compound & symmetry & case & method & result & experiment \\
\hline
FeCo3MgO8 & C2/m & - & r²SCAN+U & incompressibility K 104 GPa & - \\
NiGeO3 & R-3 & temperature: 300 & Boltzmann equation in r²SCAN+U & average phonon linewidth-to-frequency ratio at room temperature from the Boltzmann transport equation with r2SCAN+U 1.24 %; coherence fraction κC/κL at room temperature (r2SCAN+U, BTE) 1.69 % & - \\
rock-salt BaO & Fm-3m & - & HSE06 hybrid DFT & calculated minimum direct energy gap 3.32 eV & smallest direct gap 3.98 eV (NaCl type, single crystal, 2 K, direct gap at X point) \\
ZrBa4O6 & R-3c & p-type carriers & HSE06 with spin–orbit coupling & peak thermoelectric power factor per relaxation time at room temperature 4.8 ×10¹⁰ W/(m K² s); peak thermoelectric power factor per relaxation time at 600 K 10 ×10¹⁰ W/(m K² s); peak thermoelectric power factor per relaxation time at 900 K 13 ×10¹⁰ W/(m K² s) & - \\
IrMgBiO6 & P-31c & temp. 300 K & r2SCAN meta-GGA & median vg of heat-carrying phonons along the direction of lowest κ 1.3 km/s; median lifetime of heat-carrying phonons along the direction of lowest thermal conductivity 11 ps & - \\
Al3Sc4 & P6/mmm & - & r2SCAN meta-GGA & d(log moment)/d(log volume) 2.51; incompressibility K 74.6 GPa & - \\
RuMnCaGe2 & I-4m2 & - & r2SCAN meta-GGA & elastic stiffness constant C11 153 GPa; elastic stiffness constant C12 73.3 GPa; elastic stiffness constant C13 65.1 GPa; elastic stiffness constant C33 152 GPa; elastic stiffness constant C44 62.4 GPa; elastic stiffness constant C66 65.3 GPa & - \\
Y3Fe5O12 & Ia-3d & - & r²SCAN+U & depth of the opposite-spin VBM below the overall VBM 0.11 eV; width of the fully spin-polarized energy window above the CBM 0.60 eV & - \\
PdV2Ta6 & Immm & - & GGA-PBEsol & volume 16.3 Å^3/atom & - \\
AlGaPd2Mg4 & P-6m2 & - & HSE06 hybrid DFT & DOS within ~0.2 eV of EF 0.254 states/eV per atom & - \\
SnHfPd2 & Pmmn & 119Sn Mössbauer resonance & r2SCAN meta-GGA & Sn isomer shift δ (vs. CaSnO3 or SnO2) 1.36 mm/s; tin quadrupole splitting Δ 0.93 mm/s; zz component of the Sn electric-field-gradient tensor in its principal axis system -11.2 ×10²¹ V/m²; asymmetry parameter of the electric field gradient at Sn 0.04 & - \\
T′-CuNd2O4 & I4/mmm & - & r²SCAN and HSE06 & low-frequency dielectric constant 16.3 & static permittivity 19.3 (single crystal, in the basal plane, 300 K, infrared reflectance) \\